compound & space group & system & expt. & theory & remark & result \\
\hline
rutile-type iron(II) fluoride & - & - & volume 12.17 Å³/atom (diffraction) & r2SCAN0 & - & V/N 12 Å³/atom \\
Gd7Ti5O20 & Pm & - & - & r2SCAN meta-GGA & the magnetic order is undecided & magnetic moment 0.2 Bohr magnetons per atom \\
Y2Au6Ga & P-3m1 & - & - & r2SCAN meta-GGA & - & volume-normalised absorption cross-section of a small spherical particle in water over 400–700 nm 27 μm²/μm³; volume-normalised absorption cross-section of a small spherical particle in water over 700–1350 nm 3.6 μm²/μm³ \\
Pd6GaBi & P4/mmm & - & - & r2SCAN meta-GGA & - & compression modulus 159 GPa \\
BiI3-type ferric chloride & - & temperature: 600 K & - & r2SCAN+U+rVV10 & - & median phonon mean free path for heat conduction 9.0 nm; κ-weighted median phonon speed 2.3 km/s; thermal-conductivity-weighted median phonon lifetime 3.4 ps \\
Cr4SiS8 & F-43m & - & - & r2SCAN meta-GGA & - & shear modulus G 38 GPa; Young's modulus E 96 GPa \\
BaAgNiAl5 & C2/m & - & - & v2-sregTM & - & DOS near EF (about ±0.4 eV) 0.325 states/eV per atom \\
Ti3Pt4Sb4 & I-42m & - & - & r2SCAN meta-GGA & - & energy above the convex hull 0.0 meV/atom; cohesive energy of the solid 5.14 eV per atom; density 9.98 g cm⁻³; formation energy E_f calculated with spin–orbit coupling (SOC) -0.861 eV per atom \\
CrVAsO6 & P4_2nm & - & - & r2SCAN+U & - & formation energy -2.1 eV per atom \\
Pt4Cd3Al & I4/mmm & - & - & DFT (PBEsol) & doubtful & compression modulus 177 GPa \\
PdAu & R-3m & - & - & SevenNet-l3i5 (machine-learned potential) & - & V/N 17 Å³/atom \\
Ba12Au6Al & Im-3 & - & - & r2SCAN meta-GGA & - & formation energy -0.5 eV per atom \\
molybdenum sulfide selenide (MoSeS) & P-3m1 & N_S defect, in the growth environment that most promotes this defect & - & r2SCAN+rVV10 with HSE06 band edges & - & formation energy ΔEf with the Fermi level at the center of the bandgap 1.22 eV \\
Ti3Ru & Immm & - & - & r2SCAN meta-GGA & - & L* 80; CIE 1976 a* coordinate 0.00; CIELAB yellow-blue coordinate b* 1; CIELAB chroma C* 1 \\
4H-silicon carbide & - & holes in the valence band & - & PBEsol on HSE06 bands + spin-orbit coupling & - & carrier drift mobility in the a direction at room temperature 130 cm2/V·s; 300 K charge-carrier drift mobility parallel to the c-axis 120 cm2/V·s \\
Ba2O & P4/nmm & - & - & r2SCAN meta-GGA & - & lowest q = 0 optical phonon frequency ν_opt (minus sign if imaginary) 47.60 cm⁻¹ \\
Ba3Rh4Zn4 & I-43m & - & - & r2SCAN meta-GGA & - & interband ε2 at 3 eV 9.1; interband ε2 at 5 eV 5.2 \\
Mn5FeCo6 & Cmmm & - & - & r2SCAN meta-GGA & - & formation energy -0.1 eV per atom \\
MgPdZn2 & Pmmn & - & - & r2SCAN meta-GGA & - & width of the hyperbolic region 0.00 eV; avg. Im ε_inter for λ from 800 to 2500 nm 34 \\
SbO2IF8 & P2_1/c & at p = 2 GPa & - & rVV10 & - & lowest q = 0 optical phonon frequency ν_opt (minus sign if imaginary) 49.33 cm⁻¹ \\
magnesium tetraboride (MgB4) & Pnma & - & - & DFT (PBEsol) & - & shear modulus G 113 GPa; Young's modulus E 275 GPa \\
MoTeS/PtSeTe vdW heterojunction & - & - & - & r2SCAN+rVV10 with HSE06 band edges & unreliable, as it has next to no gap; this method failed a lab check: barrier for holes & VBO (PtSeTe − MoTeS) 1.20 eV \\
Sb2Te(0001) [P-3m1]/MnSe(100) [Fm-3m] interface & - & - & - & r2SCAN+rVV10 with HSE06 band edges & this method failed a lab check: a barrier's change between two metals on one substrate & Schottky barrier height for electrons 1.78 eV; Schottky barrier height for holes 0.42 eV \\
lithium tetrafluoroantimonate (LiSbF4) & P2_13 & holes in the valence band & - & r2SCAN + spin-orbit coupling & The holes are so heavy that they may hop rather than move in bands, which the calculation assumes & maximum S²σ/τ at room temperature 11 ×10¹⁰ W/(m K² s); maximum S²σ/τ at 600 K 10 ×10¹⁰ W/(m K² s); maximum S²σ/τ at 900 K 10 ×10¹⁰ W/(m K² s) \\